Values from experiment

| compound | unit cell volume [Å³], experimental |
|---|---|
| Sr2RuH6 (fluorite-type metal lattice, Fm-3m, 36 atoms per cell, X-ray powder diffraction) | 439 |
| Li2Ti2P3O12 (Pbcn, Z = 4, 290 K, diffraction) | 896.1 |
| CuFe2O4 (cubic spinel, Fd-3m, 56 atoms per cell) | 586.4 |
| Na3AlP3O9N (cubic, P213, 68 atoms per cell) | 797.6 |
| YRu4B4 (LuRu4B4 type, I41/acd, Z = 8) | 833.1 |
| W5Ge3 (Cr5B3 type, I4/mcm, Z = 4, quenched from 77 kbar synthesis, X-ray powder diffraction) | 457.8 |
| Ni3C (R-3c, hexagonal axes, Z = 6) | 231.9 |
| Gd5Pt2In4 (Pbam, 22 atoms per cell, polycrystal, 295 K, powder XRD) | 538.6 |
| V3Sn (Pm-3n, 8 atoms per cell, diffraction) | 123.1 |
| Sr3MgGeN4 (Pnna, Z = 4, diffraction) | 589.5 |
| TlB5O8 (Pbca, 112 atoms per cell, diffraction) | 1328 |
| GePtSe (Pca21, 12 atoms per cell, diffraction) | 218.8 |
| V2P2O9 (Pca21, Z = 8, 120 K, diffraction) | 1223 |
| H7PbC6BrN2O3 (P21/c, 80 atoms per cell, 296 K, diffraction) | 973.4 |
| VC (face-centred cubic, Fm-3m, Z = 4) | 72.46 |
| CdO (NaCl type, Fm-3m, Z = 4) | 104.5 |